DFT results

r2SCAN+U predicts that V$_2$(PO$_4$)(P$_2$O$_7$) (P-1) has a μ_0M_s of 0.18 T.

DFT-r2SCAN predicts that Y$_2$Co$_3$Ge$_5$ (Ibam) has a μ_0M_s of 0.065 T and a spin polarization ratio at the Fermi level of -9 %.

DFT-r2SCAN predicts that Ti6RhZn (Pm-3) has a μ_0M_s of 0.35 T and a spin polarization ratio at the Fermi level of -16 %.

r2SCAN+U predicts that SrLaFe$_2$O$_6$ (R32) has a μ_0M_s of 0.89 T and a spin polarization ratio at the Fermi level of 100 %.

r2SCAN+U+rVV10 predicts that HgNi$_5$Br$_{12}$ (C2/m) has a μ_0M_s of 0.053 T.

r2SCAN+rVV10 gives EuIn$_2$P$_2$ (P6$_3$/mmc) a μ_0M_s of 0.65 T and a spin polarization ratio at the Fermi level of 100 %. Experimentally, it has a saturation moment per atom of 1.408 μB (hexagonal layered Zintl phase, single crystal, magnetization).

DFT-r2SCAN predicts that Zr$_2$Cu$_2$In (P4$_2$/mnm) has a μ_0M_s of 0.10 T and a spin polarization ratio at the Fermi level of -10 %.

DFT-r2SCAN gives V$_5$Fe$_6$Ni (Immm) a μ_0M_s of 0.53 T and a spin polarization ratio at the Fermi level of -20 %.

DFT-r2SCAN gives Cr3MnAl2 (P4mm) a μ_0M_s of 0.094 T and a spin polarization ratio at the Fermi level of 7 %.

DFT-r2SCAN predicts that Sc$_5$Tc$_2$O$_{12}$ (C2/m) has a μ_0M_s of 0.055 T.

DFT-r2SCAN predicts that Ag₆UF₁₂ (R3̄, #148) has a μ_0M_s of 0.075 T and a spin polarization ratio at the Fermi level of -93 %.

DFT-r2SCAN predicts that Zr$_6$CoPd (I4/mmm) has a μ_0M_s of 0.054 T and a spin polarization ratio at the Fermi level of -9 %.

DFT-r2SCAN predicts that Y$_2$UPuO$_8$ (Pmmm) has a μ_0M_s of 0.31 T.

DFT-r2SCAN predicts that Fe$_6$Si$_2$B (P-62m) has a μ_0M_s of 1.61 T and a spin polarization ratio at the Fermi level of -47 %.

r2SCAN+rVV10 predicts that Ba$_8$RhIr$_2$ (C2/m) has a μ_0M_s of 0.017 T and a spin polarization ratio at the Fermi level of -8 %.

r2SCAN+rVV10 gives RbBePuSe$_3$ (P2$_1$/m) a μ_0M_s of 0.33 T.

r2SCAN+U predicts that InV2O5 (Cmcm) has a μ_0M_s of 0.36 T and a spin polarization ratio at the Fermi level of 100 %.

r2SCAN+U+rVV10 predicts that CsTlV$_2$Br$_8$ (R-3) has a μ_0M_s of 0.11 T.

DFT-r2SCAN predicts that V$_4$Ru$_5$Ga (P4/mmm) has a μ_0M_s of 0.21 T and a spin polarization ratio at the Fermi level of 69 %.

r2SCAN+U predicts that CuHgPuO$_5$ (C2/c) has a μ_0M_s of 0.096 T.

r2SCAN+U+rVV10 gives V$_3$OF$_{11}$ (P1) a μ_0M_s of 0.064 T.

DFT-r2SCAN predicts that AcInPuO6 (P-31c) has a μ_0M_s of 0.16 T.

r2SCAN+U gives NiFe$_2$(PO$_4$)$_2$ (P2$_1$/c) a μ_0M_s of 0.16 T.

DFT-r2SCAN gives Ni$_3$Pt$_2$ (P2$_1$/m) a μ_0M_s of 0.54 T and a spin polarization ratio at the Fermi level of -55 %.